{"formula": "AlN", "sg": "F-43m, cubic", "xc": "PET-OMat-S (machine-learned potential)", "volume [Å³/atom]": 10.7, "experimental value": "AlN (P63mc): volume = 10.43 Å³/atom (diffraction)"}
{"formula": "Al4MgSc5", "sg": "P4/mmm, tetragonal", "xc": "r²SCAN", "magnetic moment [μB per atom]": 0.00}